According to r2SCAN, the Ta-Co-Ni compound Ta4CoNi (I422, No. 97) has a V/N of 15.4 Å³ per atom.
According to r2SCAN, lithium lead oxide (Li2PbO2) (Pmn21, No. 31) has a V/N of 14.0 Å³ per atom.
At the r2SCAN level, calcium indium telluride (Ca3In2Te4) (R-3m, No. 166) shows a V/N of 33.6 Å³ per atom.
According to r2SCAN, hafnium cadmium tin boride (Hf5Cd2Sn3B6) (P3m1, No. 156) has a V/N of 15.5 Å³ per atom.
At the r2SCAN+rVV10 level, CuCo2O4H (R-3m, No. 166) shows a V/N of 8.6 Å³ per atom.
According to r2SCAN, ErMoAl4Ge2 (R-3m) has a V/N of 19.3 Å³ per atom.
As measured, CdAs2O6 (P-31m) has a volume of 10.91 Å³/atom (293 K, diffraction). According to PET-OMat-S (machine-learned potential), CdAs2O6 (P-31m, No. 162) has a V/N of 11.6 Å³ per atom.
According to r2SCAN, P4S (Amm2, No. 38) has a V/N of 24.9 Å³ per atom.
At the r2SCAN level, potassium antimonide (K8Sb3) (P-3m1, No. 164) shows a V/N of 41.2 Å³ per atom.
According to PBE, Ge2STe (R-3m, No. 166) has a V/N of 23.7 Å³ per atom.
In experiments on CaZn2Sb2 (P-3m1) at ambient pressure, the volume is 25.50 Å³/atom (diffraction). At the PBEsol level, CaZn2Sb2 (P-3m1) (at 6 GPa) shows a V/N of 22.5 Å³ per atom.
At the PBEsol level, HgZnSnSe2S2 (C2, No. 5) shows a V/N of 25.2 Å³ per atom.